DFT results

| Crystal | Symmetry | Case | Theory | Remark | Result | expt. |
|---|---|---|---|---|---|---|
| Ba₂OTe | Cmcm, #63 | - | r2SCAN+rVV10 shifted to the HSE06 gap | - | refractive index at long wavelengths 2.18; electronic permittivity 4.76; refractive index at 589 nm 2.32; birefringence at long wavelengths 0.019; birefringence at 589 nm 0.037; onset of direct absorption at 1 per μm 2.57 eV | - |
| ordered Ga₀.₇₅Al₀.₂₅N | R3m, #160 | - | PBEsol | - | theoretical band gap 2.11 eV | Ga0.75Al0.25N (alloy, P63mc): band gap 3.95 eV (film, 106 nm, 300 K, spectroscopic ellipsometry) |
| Heusler PrAg₂In | - | - | r2SCAN | - | reflectance (450 nm) 47 %; reflectance (550 nm) 57 %; reflectance (633 nm) 56 %; reflectance (650 nm) 55 % | - |
| CaLa2Rh | R-3m | - | r2SCAN | - | mean Bader charge (Ca) 0.05 e; mean Bader charge (La) 0.86 e; mean Bader charge (Rh) -1.77 e | - |
| Ca3AgSn | Cmcm | - | r2SCAN | - | colour CIELAB (L*) 79; colour CIELAB (a*) 4; colour CIELAB (b*) 11; colour CIELAB (C*) 12 | - |
| Ag₃TaSe₂S₂ | Cmm2, #35 | - | r2SCAN+rVV10 | - | electron density of states mass 0.68 m_e; effective density of conduction states at 300 K 1.4e+19 per cm³; distance to the next conduction band 0.39 eV; hole mass 0.85 m_e; hole density of states mass 1.1 m_e; effective density of valence states at 300 K 2.8e+19 per cm³ | - |
| Pd6PtZn | Fm-3m | - | r2SCAN | - | states at the Fermi level per eV per atom of its element (Pd 4d) 1.46; states at the Fermi level per eV per atom of its element (Pt 5d) 1.70; states at the Fermi level per eV per atom of its element (Zn 3d) 0.005 | - |
| MgIn₅Ga₂ | I4/mmm, #139 | - | r2SCAN | - | states at the Fermi level 0.46 per eV per atom | - |
| chalcopyrite ZnSiN₂ | - | +2.4% biaxial strain in the (001) plane | DD-RSH-CAM | - | theoretical band gap 5.19 eV | - |
| La2NiRh4Ge3 | P-4m2 | - | r2SCAN | metallic, and in good metals electrons carry most of the heat | bulk over shear modulus 3.26; longitudinal sound speed 4.76 km/s; transverse sound speed 2.22 km/s; mean sound speed 2.50 km/s; Debye temperature 283 K; minimum lattice thermal conductivity 0.74 W/(m K) | - |
| SrBi₂O₄ | C2/m, #12 | bismuth-site nickel (NiBi), site 4i at 0.42 0 0.73 | r2SCAN+rVV10 with HSE06 band edges | further charges may be stable | transition level above valence band (+1/0) 0.77 eV; transition level below conduction band (+1/0) 2.96 eV; transition level above valence band (0/-1) 2.05 eV; transition level below conduction band (0/-1) 1.68 eV; transition level above valence band (-1/-2) 3.45 eV | - |
| BaIrIn₂ | Cmcm, #63 | - | PBEsol + spin-orbit coupling | - | plasma energy (a) 3.9 eV; plasma energy (b) 2.4 eV; plasma energy (c) 3.0 eV | - |
| tetragonal BaO₂ | - | interstitial hydrogen atom (Hᵢ), in equilibrium with the phases into which the crystal would decompose | r2SCAN with HSE06 band edges | - | formation energy with Fermi level at valence band top (charge 0) 1.83 eV; formation energy with Fermi level at valence band top (charge -1) 2.69 eV | - |
| ordered SrTe₀.₂₅Se₀.₇₅ | P2/c, #13 | at 600 K | r2SCAN+rVV10 | - | cubic forces at classical thermal displacements percent of harmonic 25; four phonon percent of heat carrying phonons scattering 17 | - |
| Na₃CuTa₄O₁₂ | R3, #146 | - | r2SCAN | - | net magnetic moment 0.00 μB/atom | - |
| C₁₂H₇FeNO₃S₃ | P2₁, #4 | - | HSE06 | - | theoretical band gap 1.49 eV | - |
| Ti₂Mn₂Ir₂AlSi | P4̄m2, #115 | - | r2SCAN | - | quadrupole coupling size (Al) 0.727 MHz; highest NQR line (Al) 0.198 MHz | - |
| Ba₃In₄O₉ | R32, #155 | - | r2SCAN | - | formation energy -2.24 eV/atom | - |
| AgMnIn₂Te₄ | Fmm2, #42 | - | r2SCAN+rVV10 | - | nearest neighbours (Mn–Te) 2.71 Å; nearest neighbours (Ag–Te) 2.79 Å; nearest neighbours (In–Te) 2.85 Å | - |
| AgAlSiTe₄ | I4̄, #82 | - | r2SCAN | - | powder d 67.5 pm/V; largest d with pump and harmonic polarised alike 92.3 pm/V; Miller ratio 0.149 pm/V | - |
| CuC6N2H4SCl | Ima2 | - | r2SCAN+rVV10 | - | mean Bader basin volume (Cu) 14.0 Å³; mean Bader basin volume (C) 10.0 Å³; mean Bader basin volume (N) 12.9 Å³; mean Bader basin volume (H) 6.0 Å³; mean Bader basin volume (S) 20.1 Å³; mean Bader basin volume (Cl) 30.4 Å³ | - |
| HfS3 on PbI2 | - | - | r2SCAN+rVV10 | - | binding energy 11.7 meV/Å²; spacing 3.55 Å; interface dipole 0.00413 eV | - |
| Sc₂Ni₂Sn | Immm, #71 | - | r2SCAN | - | nearest neighbours (Ni–Ni) 2.33 Å; nearest neighbours (Ni–Sn) 2.60 Å; nearest neighbours (Sc–Ni) 2.70 Å | - |
| KCoP₃O₉ | P6̄c2, #188 | neutral vacancy on the cobalt sublattice (VCo), Co-rich | r2SCAN+U | - | formation energy 6.17 eV | - |
| Ba₂Pd₃ZnSn₄ | P4̄m2, #115 | - | r2SCAN | - | colour CIELAB (L*) 80; colour CIELAB (a*) 0.00; colour CIELAB (b*) 15; colour CIELAB (C*) 15 | - |
| LaYAgZn(110) surface | F4̄3m, #216 | 7.7 Å film | PBEsol | - | density of states within about 0.2 eV of the Fermi level 1.150 states/eV per atom | - |
| trigonal YOF | - | interstitial tantalum atom (Taᵢ) | r2SCAN with HSE06 band edges | further charges may be stable | zero phonon line (hole capture at charge +2) 3.56 eV; relaxation energy (hole capture at charge +2) 0.80 eV; mean phonon energy (hole capture at charge +2) 59 meV; lower bound on the Huang Rhys factor (hole capture at charge +2) 13.5; classical barrier to nonradiative capture (hole capture at charge +2) 2.37 eV; emission peak if radiative (hole capture at charge +2) 2.76 eV | - |
| tetragonal PtS | - | interstitial hydrogen atom (Hᵢ), in the growth that favours it most | r2SCAN with HSE06 band edges | - | formation energy with Fermi level at valence band top (charge +1) -0.26 eV; formation energy with Fermi level at valence band top (charge 0) 1.38 eV | - |
| ZrSiC₂ | P3m1, #156 | - | PET-OMat-S+D3(BJ) (machine-learned potential) | - | bulk modulus 150 GPa | - |
| RuTeSe | P2₁3, #198 | - | r2SCAN+rVV10 | - | bulk modulus 137 GPa | - |
| ordered Hf₀.₅Zr₀.₅Se₁.₅Te₀.₅ | P3m1, #156 | - | HSE06+D3(BJ) | without LO-TO splitting | highest zone-center phonon frequency 269 cm-1 | - |
| Al₂GeO₅ | Cmcm, #63 | at 300 K | r2SCAN | - | frequency below which heat is carried (50%) 86 cm-1; frequency below which heat is carried (90%) 316 cm-1 | - |